Ir6BeGa4Al (space group P4mm) by r²SCAN -> E_form -0.58 eV atom⁻¹
Cs₂K₂OCl₂ (space group I4/mmm) by r²SCAN+rVV10 -> E_form -1.85 eV atom⁻¹
orthorhombic barium orthosilicate by r²SCAN+rVV10 -> E_form -3.33 eV atom⁻¹ [experiment: formation enthalpy -549.03 kcal/mol (298 K)]
Sr₃Al₃N₅ (space group P1̄) by r²SCAN -> E_form -1.29 eV atom⁻¹
YPSe₃S (space group P1̄) by r²SCAN+rVV10 -> E_form -1.04 eV atom⁻¹
Co2FeSi (space group Fm-3m) by GGA-PBE -> E_form -0.35 eV atom⁻¹ [experiment: formation enthalpy -154 kJ/mol (powder, 298 K, high-temperature direct synthesis calorimetry)]
Rb2GaNp3O12 (space group C2/m) by r²SCAN+U -> E_form -2.59 eV atom⁻¹
Ag₈B₃C (space group Pm3̄m) by r²SCAN+rVV10 (remark: doubtful: it includes the strain energy of another functional's geometry) -> E_form 0.98 eV atom⁻¹
CeCrTiO₆ (space group P4₂nm) by r²SCAN+U -> E_form -2.87 eV atom⁻¹
TaNiCu₂ (space group Pmmn) by r²SCAN -> E_form -0.05 eV atom⁻¹
As4Se3S3 (space group P31m) by optB86b-vdW -> E_form -0.10 eV atom⁻¹
CsCeCdSe₃ (space group Cmcm) by HSE06+D3 -> E_form -1.62 eV atom⁻¹
LuHg₂ (space group P6/mmm) by r²SCAN -> E_form -0.37 eV atom⁻¹
RbTlPb₂Cl₆ (space group R3) by r²SCAN -> E_form -1.52 eV atom⁻¹
K₂TeAt₄ (space group I4/mmm) by r²SCAN+rVV10 -> E_form -0.83 eV atom⁻¹
CuAgAsP₃ (space group P2₁/c) by r²SCAN+rVV10 -> E_form -0.05 eV atom⁻¹